DFT results

Crystal	Symmetry	System	Functional	Remark	Result	experimental value
CoPdO₂ delafossite	-	-	r²SCAN	-	unit cell dimension a 2.826 angstrom; length of lattice vector c 17.75 angstrom; density 8.006 g cm⁻³; ⟨dNN⟩ 1.919 angstrom; min. Co–1NN distance 1.893 angstrom; distance from cobalt to the furthest atom in its first coordination sphere 1.893 angstrom	a = 2.83, c = 17.73 Å (3R delafossite, 300 K)
ScTe	P63/mmc	-	r²SCAN	-	unit cell dimension a 4.131 angstrom; length of lattice vector c 13.75 angstrom; density 5.640 g cm⁻³; ⟨dNN⟩ 2.919 angstrom; mean Sc–neighbor distance (6 nearest neighbors) 2.940 angstrom	a = 4.097, c = 13.602 Å (293 K, diffraction); ScTe (hexagonal, P63/mmc): density = 5.65 g/cm³ (298 K)
Ag₂MgTeSe₄	#74	-	r²SCAN	-	unit cell dimension a 7.915 angstrom; b-axis lattice constant 8.049 angstrom; length of lattice vector c 11.26 angstrom	-
Mg₂EuSb₂	#164	-	r2SCAN+D4	-	unit cell dimension a 4.686 angstrom; length of lattice vector c 7.672 angstrom	a = 4.686, c = 7.723 Å (trigonal CaAl2Si2-type, 300 K, powder XRD)
BiEr₂Te	#166	external pressure of 4.5 GPa	PBEsol	-	unit cell dimension a 4.291 angstrom; length of lattice vector c 21.05 angstrom; density 9.960 g cm⁻³; ⟨dNN⟩ 3.033 angstrom; min. Er–1NN distance 3.030 angstrom; distance from erbium to the furthest atom in its first coordination sphere 3.041 angstrom	-
AgPt	#59	-	PBEsol	-	unit cell dimension a 2.787 angstrom; b-axis lattice constant 4.687 angstrom; length of lattice vector c 4.822 angstrom; density 15.97 g cm⁻³; ⟨dNN⟩ 2.742 angstrom	-
chalcostibite copper antimony disulphide	-	-	HSE06	-	unit cell dimension a 6.058 angstrom; b-axis lattice constant 3.802 angstrom; length of lattice vector c 14.56 angstrom; density 4.941 g cm⁻³; ⟨dNN⟩ 2.349 angstrom; min. Sb–1NN distance 2.427 angstrom	a = 6.021, b = 3.802, c = 14.501 Å (orthorhombic chalcostibite, powder XRD, on the paper's own axes), density = 5.011 g/cm³ (chalcostibite, calculated from X-ray cell)
Ag₄Cl₃Br	#121	Te atom occupying a Cl lattice site (Te_Cl) (site 2 of 2), 1 of 12 replaced	r²SCAN	-	unit cell dimension a 5.943 angstrom; length of lattice vector c 12.56 angstrom; average distance from the impurity site to the 4 nearest atoms 2.657 angstrom; relative change in volume per atom 0.179 %	-
ZrGe₂O₆	#162	-	r²SCAN	-	unit cell dimension a 4.879 angstrom; length of lattice vector c 4.580 angstrom; density 5.848 g cm⁻³; ⟨dNN⟩ 1.918 angstrom	-
Cr2GeC MAX phase	P63/mmc	-	revTPSS	-	unit cell dimension a 2.919 angstrom; length of lattice vector c 11.897 angstrom	a = 2.954, c = 12.08 Å (MAX phase)
PtNb₄	#12	-	r²SCAN	-	unit cell dimension a 13.42 angstrom; b-axis lattice constant 4.652 angstrom; length of lattice vector c 2.776 angstrom; density 10.94 g cm⁻³; ⟨dNN⟩ 2.745 angstrom; interaxial angle β in the conventional cell 96.86 degrees	-
In6P2As3Sb	P-4m2	Sn substituting for Sb, 1 in 4	r²SCAN	-	unit cell dimension a 4.308 angstrom; length of lattice vector c 18.50 angstrom; average distance from the impurity site to the 4 nearest atoms 2.788 angstrom; relative change in volume per atom 0.076 %	-
Pb₂W₂S₅Se₃	#156	external pressure of 0.5 GPa	r2SCAN+rVV10	-	unit cell dimension a 3.562 angstrom; length of lattice vector c 24.03 angstrom; density 7.415 g cm⁻³; ⟨dNN⟩ 2.586 angstrom; min. W–1NN distance 2.473 angstrom; distance from tungsten to the furthest atom in its first coordination sphere 2.579 angstrom	-
TaNa₂CsSe₃O	#8	-	HSE06	-	unit cell dimension a 9.405 angstrom; b-axis lattice constant 10.40 angstrom; length of lattice vector c 6.122 angstrom; density 4.255 g cm⁻³; ⟨dNN⟩ 2.365 angstrom; interaxial angle β in the conventional cell 127.0 degrees	-
Ta3N5	Cmcm	-	MS2	-	unit cell dimension a 3.879 angstrom; b-axis lattice constant 10.226 angstrom; length of lattice vector c 10.248 angstrom	a = 3.893, b = 10.264, c = 10.264 Å (diffraction, on the paper's own axes)
Nb2TaMo5W	Cm	-	r²SCAN	doubtful: the k-mesh, or the interpolation on it, may be too coarse	unit cell dimension a 13.17 angstrom	-
Al₃InBAs₅	#160	-	r²SCAN	-	unit cell dimension a 3.961 angstrom; length of lattice vector c 49.00 angstrom; density 4.349 g cm⁻³; ⟨dNN⟩ 2.369 angstrom	-
AlGa₄BAs₆	#156	-1% (11-20) biaxial strain	HSE06	-	unit cell dimension a 3.891 angstrom; length of lattice vector c 19.08 angstrom; density 5.046 g cm⁻³; ⟨dNN⟩ 2.338 angstrom; min. Ga–1NN distance 2.403 angstrom; distance from gallium to the furthest atom in its first coordination sphere 2.436 angstrom	-
PbSrBaF₆	#44	uniaxially strained by -1% along [100]	HSE06	-	unit cell dimension a 4.200 angstrom; b-axis lattice constant 6.010 angstrom; length of lattice vector c 12.72 angstrom; density 5.646 g cm⁻³; ⟨dNN⟩ 2.549 angstrom; min. Sr–1NN distance 2.531 angstrom	-
Cd₂NaCsSb₂	#164	-	r²SCAN	-	unit cell dimension a 4.879 angstrom; length of lattice vector c 9.560 angstrom; density 5.260 g cm⁻³; ⟨dNN⟩ 3.103 angstrom; min. Cd–1NN distance 2.875 angstrom; distance from cadmium to the furthest atom in its first coordination sphere 3.417 angstrom	-
sodium iron trifluoride	#63	uniaxially strained by -2% along [010]	PBEsol	-	unit cell dimension a 2.963 angstrom; b-axis lattice constant 10.25 angstrom; length of lattice vector c 7.496 angstrom; density 3.963 g cm⁻³; ⟨dNN⟩ 2.104 angstrom; min. Fe–1NN distance 2.025 angstrom	NaFeF3 (Cmcm): a = 3.138, b = 10.209, c = 7.459 Å (on the paper's own axes)
Pd₃FeB₄	#25	parallel spins	PBEsol	-	unit cell dimension a 3.079 angstrom; b-axis lattice constant 3.208 angstrom; length of lattice vector c 7.729 angstrom; density 9.100 g cm⁻³; ⟨dNN⟩ 2.020 angstrom	-
platinum digermanide	#58	-	r²SCAN	-	unit cell dimension a 5.768 angstrom; b-axis lattice constant 6.231 angstrom; length of lattice vector c 2.954 angstrom; density 10.65 g cm⁻³; ⟨dNN⟩ 2.505 angstrom	a = 5.779, b = 6.197, c = 2.914 Å (diffraction, on the paper's own axes)
Ga₂In₃As₂Sb₃	#160	-	r²SCAN	-	unit cell dimension a 4.393 angstrom; length of lattice vector c 53.82 angstrom; density 5.534 g cm⁻³; ⟨dNN⟩ 2.619 angstrom	-